{"formula": "CaHgGa2Br8", "sg": "R-3", "xc": "r²SCAN+rVV10", "mean atomic volume [A^3/atom]": 31.6}
{"formula": "Ti3VCrN5", "sg": "R3m", "xc": "PET-OMat-S (machine-learned potential)", "mean atomic volume [A^3/atom]": 9.3}
{"formula": "ScGaWO6", "sg": "P-31c", "xc": "HSE06 hybrid DFT", "mean atomic volume [A^3/atom]": 10.8}
{"formula": "chalcopyrite AgGaS2", "experimental value": "volume = 21.30 Å³/atom (diffraction)", "xc": "r²SCANh", "mean atomic volume [A^3/atom]": 21.5}
{"formula": "LaRhP", "sg": "I41md", "xc": "r2SCAN meta-GGA", "mean atomic volume [A^3/atom]": 20.6}
{"formula": "Sc3Os2Al", "sg": "P4/mmm", "xc": "r2SCAN meta-GGA", "mean atomic volume [A^3/atom]": 17.4}
{"formula": "PtIr2O6", "sg": "P42/mnm", "xc": "r2SCAN meta-GGA", "mean atomic volume [A^3/atom]": 10.7}
{"formula": "rock-salt NbC", "sg": "Fm-3m", "case": "-0.8% biaxial strain in the (110) plane", "experimental value": "unstrained NbC (Fm-3m): volume = 11.16 Å³/atom (diffraction)", "xc": "GGA-PBEsol", "mean atomic volume [A^3/atom]": 10.9}